Calculated properties

Ni3Ga7 (space group Im-3m, No. 229) / r2SCAN / V(300 K) 14.83 Å³ per atom / ρ(300 K) 7.44 g/cm^3 / static bulk modulus 117 GPa / 0 K bulk modulus 115 GPa / 300 K bulk modulus 111 GPa / Cp at 300 K 244 J/(mol K)
La7Mo7O30 (space group R-3) / r²SCAN+U / V(300 K) 13.29 Å³ per atom / ρ(300 K) 6.03 g/cm^3 / static bulk modulus 114 GPa / 0 K bulk modulus 112 GPa / 300 K bulk modulus 109 GPa / Cp at 300 K 854 J/(mol K)
Hf2Si (space group I4/mcm, No. 140) / r2SCAN / V(300 K) 18.66 Å³ per atom / ρ(300 K) 11.42 g/cm^3 / static bulk modulus 147 GPa / 0 K bulk modulus 146 GPa / 300 K bulk modulus 144 GPa / Cp at 300 K 70.2 J/(mol K); vs experiment: density 11.7 g/cm³ (tetragonal, calculated from lattice constants)
stannite Cu2CdSnS4 (space group I-42m, No. 121) / r2SCAN / V(300 K) 21.42 Å³ per atom / ρ(300 K) 4.71 g/cm^3 / static bulk modulus 72 GPa / 0 K bulk modulus 70 GPa / 300 K bulk modulus 69 GPa / Cp at 300 K 185.6 J/(mol K); vs experiment: density 4.766 g/cm³ (tetragonal, X-ray density)
La2SiO5 (space group P21/c, No. 14) / r2SCAN / V(300 K) 14.79 Å³ per atom / ρ(300 K) 5.41 g/cm^3 / static bulk modulus 85 GPa / 0 K bulk modulus 83 GPa / 300 K bulk modulus 81 GPa / Cp at 300 K 150.4 J/(mol K)
Ti4C3N (space group Pm-3m, No. 221) / r2SCAN / V(300 K) 10.05 Å³ per atom / ρ(300 K) 4.99 g/cm^3 / static bulk modulus 273 GPa / 0 K bulk modulus 266 GPa / 300 K bulk modulus 263 GPa / Cp at 300 K 139.2 J/(mol K)
CuO (space group P42/mmc) / r2SCAN / V(300 K) 10.86 Å³ per atom / ρ(300 K) 6.08 g/cm^3 / static bulk modulus 159 GPa / 0 K bulk modulus 155 GPa / 300 K bulk modulus 154 GPa / Cp at 300 K 39.8 J/(mol K); vs experiment: CuO (C2/c): volume 9.85 Å³/atom (diffraction), heat capacity 42.3 J/(mol K) (298 K); CuO (monoclinic, C2/c): density 6.4 g/cm³ (298 K)
Ba4Sn3O10 (space group I4/mmm) / r2SCAN / V(300 K) 15.24 Å³ per atom / ρ(300 K) 6.83 g/cm^3 / static bulk modulus 134 GPa / 0 K bulk modulus 130 GPa / 300 K bulk modulus 126 GPa / Cp at 300 K 360 J/(mol K)
zinc-blende InSb / r²SCAN+rVV10 / V(300 K) 34.85 Å³ per atom / ρ(300 K) 5.64 g/cm^3 / static bulk modulus 46 GPa / 0 K bulk modulus 46 GPa / 300 K bulk modulus 45 GPa / Cp at 300 K 48.4 J/(mol K); vs experiment: volume 33.85 Å³/atom (diffraction), density 5780 kg/m³, or 5.78 g/cm³ (zincblende, 298 K), bulk modulus 47.4 GPa (zincblende), heat capacity 11.82 cal/(mol K) (298 K)
W3MoSe8 (space group P-6m2) / r²SCAN+rVV10 / V(300 K) 20.82 Å³ per atom / ρ(300 K) 8.50 g/cm^3 / static bulk modulus 39 GPa / 0 K bulk modulus 38 GPa / 300 K bulk modulus 36 GPa / Cp at 300 K 277 J/(mol K)
cotunnite HfO2 (space group Pnma) / r2SCAN / V(300 K) 10.02 Å³ per atom / ρ(300 K) 11.63 g/cm^3 / static bulk modulus 248 GPa / 0 K bulk modulus 237 GPa / 300 K bulk modulus 231 GPa / Cp at 300 K 57.0 J/(mol K); vs experiment: bulk modulus 340 GPa (PbCl2 type); HfO2 (P21/c): volume 11.53 Å³/atom (diffraction), heat capacity 60.3 J/(mol K) (298.15 K, evaluated compilation); HfO2 (phase not stated): density 10.108 g/cm³ (X-ray diffraction)
NbMnSi (space group P-62m, No. 189) / r2SCAN / V(300 K) 14.49 Å³ per atom / ρ(300 K) 6.72 g/cm^3 / static bulk modulus 157 GPa / 0 K bulk modulus 154 GPa / 300 K bulk modulus 152 GPa / Cp at 300 K 67.5 J/(mol K); vs experiment: volume 14.07 Å³/atom (diffraction)